Computed values

[hybrid DFT (HSE06)] NbVF₆ (space group I4/mmm, #139), -1% biaxial strain in the (110) plane: max. atomic spin moment m_s = 2.604 μB
[r²SCAN+rVV10] film of fcc lead(110) on orthorhombic indium(I) iodide (010) (remark: this method failed a lab check: work of separation): W_sep = 0.425 J m⁻²
[r²SCAN+rVV10] Tl2H2S (space group C2/m): electron effective mass = 0.34 m_0
[hybrid DFT (HSE06)] In₂TaAsO₈ (space group Cmmm, #65): calculated bandgap energy = 2.9 eV
[DFT (r2SCAN)] Ti₅Co₆Al (space group Immm, #71): principal component of the electric field gradient at the aluminum site = -0.36 ×10²¹ V/m², asymmetry parameter of the electric field gradient at Al = 0.60, magnitude of e²qQ/h at the Al site = 1.27 MHz, position of the highest-frequency peak in the aluminum NQR spectrum = 0.361 MHz
[r²SCAN+rVV10] C₃H₁₁IN₂ (space group P2₁/c, #14): convex hull distance ΔE_hull = 58 meV atom⁻¹, atomization energy per atom = 3.80 eV/atom, density = 2.00 g/cc, ΔH_f (incl. SOC) = -0.278 eV/atom
[DFT (r2SCAN)] La2Zn (space group Cmcm): spectral extent of optical hyperbolicity = 0.00 eV, average interband dielectric loss factor ε″ over the 800–2500 nm band = 48
[r²SCAN+rVV10 shifted to the HSE06 gap] C₁₅H₁₂BrFN₂O₄ (space group P1, #1): photon energy at which the direct absorption coefficient reaches 1 μm⁻¹ = 3.99 eV, calculated absorption onset relative to the band gap = 0.08 eV, photon energy at which the direct absorption coefficient reaches 10 μm⁻¹ = 5.39 eV, direct contribution to the absorption coefficient at 589 nm = 0.00 per μm, ideal solar cell efficiency for a 0.5 μm thick absorber with direct absorption only = 0.0 %
[DFT (r2SCAN)] MgNi₂Cu₃ (space group P6/mmm, #191): mean Bader basin volume V_Bader of Mg = 6.3 Å3, mean Bader basin volume V_Bader of Ni = 14.9 Å3, mean Bader basin volume V_Bader of Cu = 13.9 Å3
[DFT (r2SCAN)] CrNb₄S₈ (space group P6₃/mmc, #194): orientation-averaged linear CTE (100 K) = 4.0 ppm/°C, orientation-averaged linear CTE (200 K) = 7.6 ppm/°C, orientation-averaged linear CTE (300 K) = 8.9 ppm/°C, orientation-averaged linear CTE (400 K) = 9.5 ppm/°C, orientation-averaged linear CTE (500 K) = 9.8 ppm/°C, orientation-averaged linear CTE (700 K) = 10.1 ppm/°C
[DFT (r2SCAN)] KNd(CO₃)₂ (space group Pmn2₁, #31): per-atom electron population of the occupied K(3p) states = 6.0, mean energy of the filled potassium 3p states measured from the valence band edge = -11.71 eV, per-atom electron population of the occupied Nd(5d) states = 1.2, mean energy of the filled neodymium 5d states measured from the valence band edge = -3.78 eV, per-atom electron population of the occupied C(2p) states = 1.4, mean energy of the filled carbon 2p states measured from the valence band edge = -5.87 eV
[r²SCAN+SOC] ScSeS (space group C2/m, #12) (remark: The undoped crystal's own electrons and holes change the coefficient by 10 μV/K or more up to 10¹⁹ per cm³ at 600 K and up to 10²⁰ at 900 K, and the second set's often at heavier doping and lower temperature too. Those values hang on the gap, and on giving electrons and holes the same relaxation time. r2SCAN usually makes a gap too narrow. HSE06 gives these bands a gap of 0.89 eV): lowest principal conductivity over scattering time at 300 K without doping = 0.00094 ×10¹⁸ per Ω m s, lowest principal conductivity over scattering time at 600 K without doping = 0.11 ×10¹⁸ per Ω m s, lowest principal conductivity over scattering time at 900 K without doping = 0.67 ×10¹⁸ per Ω m s
[DFT (r2SCAN)] Pd₈B₂Sb (space group C2/m, #12): L* value = 80, CIELAB a* = 1, CIE b* = 6, CIELAB chroma = 6
[HSE06+SOC] MgHgS2 (space group P-4m2), holes: peak thermoelectric power factor per relaxation time at 300 K for a thermopower magnitude of 100 μV/K or more = 12 ×10¹⁰ W/(m K² s)
[G0W0 from r²SCAN] xenotime YPO₄ (space group I4₁/amd, #141), on the r2SCAN structure: calculated bandgap energy = 9.3 eV; vs experimental value: optical gap 8.55 eV (powder, 7 K, exciton peak in VUV luminescence excitation spectrum)
[AM05] MnTiF₆ (space group Fm-3m, #225): magnetization M = 0.6 Bohr magnetons per atom
[DFT (r2SCAN)] SrSc₂O₄ (space group C2/c, #15): ∂E_g/∂p = 1.8 meV/GPa, calculated volumetric deformation potential of the energy gap = -0.24 eV, calculated direct-gap volume deformation potential a_V = 0.14 eV, bulk modulus = 134 GPa
[DFT (r2SCAN)] AgCu₂AlSe₄ (space group I-42m, #121): reflectance at a wavelength of 450 nm = 10 %, reflectance at a wavelength of 550 nm = 4 %, reflectance at a wavelength of 633 nm = 13 %, reflectance at a wavelength of 650 nm = 26 %
[DFT (r2SCAN)] Ti₃CrMn₄ (space group P4/mmm, #123): reflectance at a wavelength of 450 nm = 46 %, reflectance at a wavelength of 550 nm = 44 %, reflectance at a wavelength of 633 nm = 47 %, reflectance at a wavelength of 650 nm = 49 %
[DFT (r2SCAN)] TiMn2Pt8 (space group C2/m): mean Bader basin volume V_Bader of Ti = 8.8 Å3, mean Bader basin volume V_Bader of Mn = 10.1 Å3, mean Bader basin volume V_Bader of Pt = 17.1 Å3
[r²SCAN with HSE06's opening] amorphous SiO₂/largely crystalline HfO₂ with an oxide layer whose cations are 75% Ge and 25% Th (remark: a learned potential made the glass): calculated VBM-to-CBM gap of the slab = 4.874 eV
[DFT (r2SCAN)] Ti6PtGa (space group Pm-3): per-atom electron population of the occupied Ti(3d) states = 2.9, occupied Ti 3d band center relative to the Fermi level = -1.17 eV, per-atom electron population of the occupied Pt(5d) states = 8.8, occupied Pt 5d band center relative to the Fermi level = -4.09 eV, per-atom electron population of the occupied Ga(4s) states = 1.2, occupied Ga 4s band center relative to the Fermi level = -6.92 eV
[DFT (r2SCAN)] Hf₂TcRu (space group Fm-3m, #225): interband ε_2 at 0.5 eV = 14, interband ε_2 at 0.75 eV = 10, interband ε_2 at 1 eV = 7.7, interband ε_2 at 1.25 eV = 7.3, interband ε_2 at 1.5 eV = 6.1, interband ε_2 at 2 eV = 16
[r²SCAN+rVV10] RaThSb₂ (space group R-3m, #166): convex hull distance ΔE_hull = 0.0 meV atom⁻¹, atomization energy per atom = 4.58 eV/atom, density = 7.46 g/cc, ΔH_f (incl. SOC) = -1.188 eV/atom